Laboratory data

Researchers measured H5C4SN3O4 (P21/c, 68 atoms per cell, 150 K, diffraction) and found that its unit cell volume is 700.3 Å³.
When YbS (cubic, Fm-3m, Z = 4) is measured, the unit cell volume is 184.8 Å³.
When SbSeI (Pnma, Z = 4) is measured, the unit cell volume is 375 Å³.
When KZrVF7 (Pnna, Z = 4, diffraction) is measured, the unit cell volume is 566.7 Å³.
When BeO (wurtzite, P63mc, Z = 2) is measured, the unit cell volume is 27.56 Å³.
When TaCl4 (C2/m, 20 atoms per cell, diffraction) is measured, the unit cell volume is 491.5 Å³.
When Fe4Nb4Si7 (Zr4Co4Ge7 type, I4/mmm, Z = 4) is measured, the unit cell volume is 797.3 Å³.
Researchers measured Bi4Te3 (R-3m, hexagonal axes, Z = 3, diffraction) and found that its unit cell volume is 718.7 Å³.
Researchers measured YGeAu (P63mc, 6 atoms per cell, diffraction) and found that its unit cell volume is 123.1 Å³.
Researchers measured CdC5O2N5H3 (P21/c, Z = 4, 293 K, diffraction) and found that its unit cell volume is 760.4 Å³.
When Yb2Ge2O7 (cubic, Fd-3m, 88 atoms per cell) is measured, the unit cell volume is 949 Å³.
When HgIn2Te4 (defect stannite, I-42m, 14 atoms per cell, 298 K) is measured, the unit cell volume is 468.2 Å³.
Researchers measured Y (α, P63/mmc, 2 atoms per cell, 298 K) and found that its unit cell volume is 66.07 Å³.
Researchers measured TiAs (hexagonal TiP-type, P63/mmc, Z = 4, 300 K, powder XRD) and found that its unit cell volume is 138.6 Å³.
Researchers measured Cs2Se3 (Cmc21, Z = 4, diffraction) and found that its unit cell volume is 757.1 Å³.
When TbAs (Fm-3m, Z = 4, diffraction) is measured, the unit cell volume is 197.5 Å³.
Researchers measured LuRe2 (MgZn2 type (C14), P63/mmc, 12 atoms per cell) and found that its unit cell volume is 214.9 Å³.
Researchers measured AgH5C4N2 (P21/c, Z = 4, 150 K, diffraction) and found that its unit cell volume is 500.1 Å³.
When EuGe2 (hexagonal, EuGe2 type, P-3m1, 3 atoms per cell) is measured, the unit cell volume is 72.79 Å³.
When CeFe2Si2 (CeAl2Ga2 type, I4/mmm, Z = 2, X-ray diffraction) is measured, the unit cell volume is 157.4 Å³.
Researchers measured W2C (Cd(OH)2 type, P-3m1, Z = 1, electron diffraction) and found that its unit cell volume is 36.22 Å³.
Researchers measured Ag3B6IO10 (Pnma, Z = 4, 293 K, diffraction) and found that its unit cell volume is 1044 Å³.
When YbP (NaCl type, Fm-3m, 8 atoms per cell) is measured, the unit cell volume is 171.3 Å³.
Researchers measured Nd4CdNi (F-43m, Z = 16, Guinier powder X-ray diffraction) and found that its unit cell volume is 2651 Å³.